| Formula | Symmetry | System | Theory | Remark | Result | measured |
|---|---|---|---|---|---|---|
| barium platinum silicide (BaPt4Si4) | I4/m | - | r2SCAN | - | R at λ = 450 nm 49 %; R at λ = 550 nm 42 %; R at λ = 633 nm 40 %; R at λ = 650 nm 39 % | - |
| calcium aluminum antimonide (Ca3AlSb3) | Pnma | - | r2SCAN+rVV10 | - | shear modulus 27.7 GPa; Young's modulus of elasticity 68.4 GPa; Poisson's ratio 0.23; theoretical density 4.15 g/cm³; bulk modulus (K) 42.5 GPa; universal elastic anisotropy index 0.09 | shear modulus 24.6 GPa (polycrystal, 300 K, ultrasonic sound velocities), density 4.14 g/cm³ (theoretical density from unit cell), bulk modulus 39.1 GPa (speed of sound) |
| CaGeN2 | I-42d | - | r2SCAN | - | Ge NQCC (absolute value) 24.1 MHz; max. NQR freq. (Ge) 4.02 MHz; Vzz at the N nucleus 4.20 ×10²¹ V/m²; (Vxx − Vyy)/Vzz at the N site 0.29; N NQCC (absolute value) 2.08 MHz; max. NQR freq. (N) 1.71 MHz | - |
| amorphous Ge21Se46S33 | - | - | r2SCAN with HSE06's shift | a learned potential made the glass | n(1550 nm) 2.263 | - |
| hexagonal Zr(0001)/tetragonal Cu2ZnSnSe4(100) stack | - | - | r2SCAN+rVV10 | this method failed a lab check: work of separation | work of separation per unit area 2.95 J/m² | - |
| indium(III) telluride | Imm2 | electron transport | HSE06 + spin-orbit coupling | - | Seebeck coefficient (1e+18 cm⁻³ doping, 900 K) -492 uV/K; Seebeck coefficient (1e+19 cm⁻³ doping, 900 K) -328 uV/K; Seebeck coefficient (1e+20 cm⁻³ doping, 900 K) -213 uV/K; Seebeck coefficient (1e+21 cm⁻³ doping, 900 K) -103 uV/K | - |
| intermetallic Mg2Co3Sn | R-3m | - | r2SCAN | - | Fermi-level density of states g(EF) in the presence of SOC 0.39 per eV per atom | - |
| scandium indium selenide (ScInSe2) | R3m | Sc vacancy defect, in the growth that favours it most | r2SCAN+rVV10 with HSE06 band edges | - | formation energy at the VBM for charge state 0 0.96 eV; formation energy at the VBM for charge state -1 0.96 eV; formation energy at the VBM for charge state -2 0.97 eV; formation energy at the VBM for charge state -3 0.98 eV | - |
| intermetallic Y2MgPd | P4/mmm | - | r2SCAN | - | average Bader volume of Y 19.1 Å³; average Bader volume of Mg 27.3 Å³; average Bader volume of Pd 32.2 Å³ | - |
| Ti2Ge3Si | Pmma | - | r2SCAN | - | shear modulus 87.4 GPa; Young's modulus of elasticity 211 GPa; Poisson's ratio 0.21; theoretical density 6.06 g/cm³; bulk modulus (K) 117 GPa; universal elastic anisotropy index 0.23 | - |
| intermetallic YGa3 | Pm-3m | - | r2SCAN | - | theoretical density 6.46 g/cm³; E_compound − E_competing phases 53 meV per atom; E_coh per atom 3.70 eV per atom; D(EF) 0.43 per eV per atom | - |
| SrYPt2Ga2 | P-3m1 | - | r2SCAN | - | shear modulus 28.7 GPa; Young's modulus of elasticity 77.2 GPa; Poisson's ratio 0.34; theoretical density 8.89 g/cm³; bulk modulus (K) 76.7 GPa; universal elastic anisotropy index 0.36 | - |
| tungsten cobalt boride (WCoB) | Pnma | (001)-oriented surface, no spin | r2SCAN | - | workfunction 4.68 eV | - |
| barium cadmium bismuth arsenide (Ba4Cd2Bi3As) | Cm | - | PBEsol | - | volume 36.7 Å3/atom | - |
| indium gallium sulfide (InGaS3) | Cmc21 | S on the Ga site | r2SCAN+rVV10 with HSE06 band edges | - | no. of unpaired e⁻ (charge +3) 0.00; no. of unpaired e⁻ (charge +1) 0.00; no. of unpaired e⁻ (charge 0) 1; no. of unpaired e⁻ (charge -1) 0.00 | - |
| copper titanium sulfide (Cu4TiS4) | I-42m | - | r2SCAN | - | bulk elastic modulus 84 GPa | - |
| Ba3GaS4Cl | Pnma | - | r2SCAN and r2SCAN+rVV10 | - | clamped-ion dielectric permittivity ε(∞) 4.50; ionic dielectric constant 8.19; n 2.12; linear birefringence 0.052; optical reflectivity at photon energies below Eg 0.129; αe 31.7 Å³ per formula unit | - |
| thulium palladium silicide (TmPd2Si) | Pnma | - | r2SCAN | - | unscreened Drude plasma frequency ħω_p 2.59 eV; minimum principal-axis bare plasma energy ħω_p,min 2.12 eV; position of the lowest plasmon resonance 16.11 eV; solar absorptance at zero transmittance 47 %; luminous transmittance T_lum for a 10 nm thin film 24 %; width of the hyperbolic frequency range 0.00 eV | - |
| Fe3TaSe5 | P-1 | - | r2SCAN+rVV10 | - | theoretical density 6.39 g/cm³; E_compound − E_competing phases 24 meV per atom; E_coh per atom 4.61 eV per atom; D(EF) 0.15 per eV per atom | - |
| intermetallic Mg3Zn2Ga | P4/mmm | - | r2SCAN | - | Vzz at the Zn nucleus 0.59 ×10²¹ V/m²; (Vxx − Vyy)/Vzz at the Zn site 0.00; Zn NQCC (absolute value) 1.74 MHz; max. NQR freq. (Zn) 0.521 MHz; Vzz at the Ga nucleus -1.49 ×10²¹ V/m²; (Vxx − Vyy)/Vzz at the Ga site 0.00 | - |
| LiMoOsAl | F-43m | -1.2% biaxial strain in the (001) plane | r2SCAN | - | lowest optical-branch frequency at the BZ center (negative for an imaginary mode) 185.6 1/cm | - |
| intermetallic Y3PdCu3 | Imm2 | - | r2SCAN | - | imaginary dielectric function ε2 (interband only) at 3 eV 9.6; imaginary dielectric function ε2 (interband only) at 5 eV 5.4 | - |
| CsN2H5 | Pnma | Ca dopant on a Cs site | HSE06 | - | ε(+/0) − Ev 3.77 eV; Ec − ε(+/0) 0.16 eV | - |
| AuNa2K3O2Te | P-4m2 | -2% biaxial strain in the (001) plane | HSE06 | - | strain along the (001) plane normal 1.097 % | - |